DFT results

Li3Ga2 (R-3m), +5.4% shear strain between [0001] and [11-20] by r²SCAN → total EPC strength λ 0.374, electronic mean free path at T = 300 K 12.61 nm
fcc metallic lithium by PBEsol → total EPC strength λ 0.381, electronic mean free path at T = 300 K 10.53 nm; vs measured: Li (phase not stated): electron–phonon coupling constant 0.25 (point-contact (transport-like) lambda, free-electron model, point-contact spectroscopy)
MgCu2-type Al₂Sr by PBEsol → total EPC strength λ 0.412, electronic mean free path at T = 300 K 7.807 nm
TaMo3 (Cmmm) by PBEsol → total EPC strength λ 0.269, electronic mean free path at T = 300 K 18.03 nm
rock-salt lanthanum monotelluride by r²SCAN → total EPC strength λ 0.499, electronic mean free path at T = 300 K 4.875 nm
Mo (Im-3m), +1.5% shear strain between [001] and [110] by PBEsol → total EPC strength λ 0.430, electronic mean free path at T = 300 K 12.67 nm; vs measured: Mo (bcc, Im-3m): electron–phonon coupling constant 0.41 (by McMillan's formula, Coulomb pseudopotential taken as 0.13)
face-centered cubic palladium by r²SCAN → total EPC strength λ 0.392, electronic mean free path at T = 300 K 7.859 nm
K (Im-3m), -0.8% biaxial strain in the (110) plane by r²SCAN → total EPC strength λ 0.096, electronic mean free path at T = 300 K 70.52 nm; vs measured: unstrained K (Im-3m): electron–phonon coupling constant 0.13 (recommended thermodynamic lambda)
rock-salt scandium monoarsenide by r²SCAN → total EPC strength λ 0.102, electronic mean free path at T = 300 K 30.89 nm
bcc elemental sodium by r²SCAN → total EPC strength λ 0.163, electronic mean free path at T = 300 K 47.55 nm; vs measured: electron–phonon coupling constant 0.16 (empirical, from tunnelling, Tc and specific heat)
D022 Pd₃Nb, +2.4% shear, axes [001] and [110] by PBEsol → total EPC strength λ 0.234, electronic mean free path at T = 300 K 12.04 nm
kotulskite (palladium monotelluride), under 3 GPa pressure by PBEsol (remark: doubtful) → total EPC strength λ 0.626; vs measured: PdTe (P63/mmc) at ambient pressure: electron–phonon coupling constant 0.7 (polycrystal, by McMillan's formula, McMillan formula from Tc and a Debye temperature of 200 K)
AuCu3-type In₃Sc, keeping the YIn₃ lattice by r²SCAN → total EPC strength λ 0.677, electronic mean free path at T = 300 K 6.484 nm
B2 HfRu (Pm-3m) by PBEsol → total EPC strength λ 0.115, electronic mean free path at T = 300 K 47.14 nm
rock-salt InP (Fm-3m) by r²SCAN → total EPC strength λ 1.364, electronic mean free path at T = 300 K 2.470 nm
bcc tantalum metal by PBEsol (remark: doubtful) → total EPC strength λ 0.939; vs measured: electron–phonon coupling constant 0.65 (by McMillan's formula, from Tc and Debye temperature, mu* = 0.13)
titanium monoaluminide (Pnma) by PBEsol → total EPC strength λ 0.361, electronic mean free path at T = 300 K 5.736 nm
ε-Ti2N (P42/mnm), +0.8% uniaxial strain along [110] by PBEsol → total EPC strength λ 0.324, electronic mean free path at T = 300 K 6.209 nm
scandium monophosphide (Fm3̄m), keeping the ScAs lattice by r²SCAN (remark: doubtful) → total EPC strength λ 0.112, electronic mean free path at T = 300 K 25.88 nm
fcc gold by r²SCAN → total EPC strength λ 0.207, electronic mean free path at T = 300 K 30.57 nm; vs measured: electron–phonon coupling constant 0.13 (femtosecond pump-probe reflectivity)